First-principles data

Formula	Space group	System	experiment	Theory	Average volume per atom [A^3/atom]
rock-salt PbSe	Fm-3m	at 2 GPa	PbSe (Fm-3m) at ambient pressure: volume 28.71 Å³/atom (diffraction)	PET-OMAD-S (machine-learned potential)	27.4